Compound, Symmetry, Case, Functional, Volume [Å^3/atom], measured
AuIn2Sn2Sb, R-3m, -, DFT-PBEsol, 25, -
Cs2ScSe4Y, No. 164, -, DFT-PBEsol, 30, -
Fe2Pd8Ag, C2/m, -, DFT-r2SCAN, 15, -
C2H6Cl5SeTa, No. 36, -, rVV10, 17, -
CaIPYb, No. 160, -, r²SCAN+rVV10, 28, -
PdSSn, No. 29, -, DFT-r2SCAN, 20, -
Sc2Ge2O7, P-1, no spin, r²SCAN+rVV10, 12, -
FeTa2O6 (iron(II) tantalate), No. 3, -, r²SCAN+U, 12, FeTa2O6 (P42/mnm): volume = 11.58 Å³/atom (diffraction)